DFT results

When omega-titanium is calculated with r²SCAN, the mean linear thermal expansion (100 K) is 6.1 ppm/K, the mean linear thermal expansion (200 K) is 9.2 ppm/K, the mean linear thermal expansion (300 K) is 10.1 ppm/K, the mean linear thermal expansion (400 K) is 10.4 ppm/K, the mean linear thermal expansion (500 K) is 10.5 ppm/K and the mean linear thermal expansion (700 K) is 10.6 ppm/K. Experimentally, it has a linear thermal expansion coefficient of 8.36 10⁻⁶/K (polycrystal, 300 K, X-ray diffraction).
When Zr₂Cu (I4/mmm) is calculated with r²SCAN, the mean linear thermal expansion (100 K) is 6.5 ppm/K, the mean linear thermal expansion (200 K) is 8.3 ppm/K, the mean linear thermal expansion (300 K) is 8.8 ppm/K, the mean linear thermal expansion (400 K) is 9.0 ppm/K, the mean linear thermal expansion (500 K) is 9.1 ppm/K and the mean linear thermal expansion (700 K) is 9.2 ppm/K.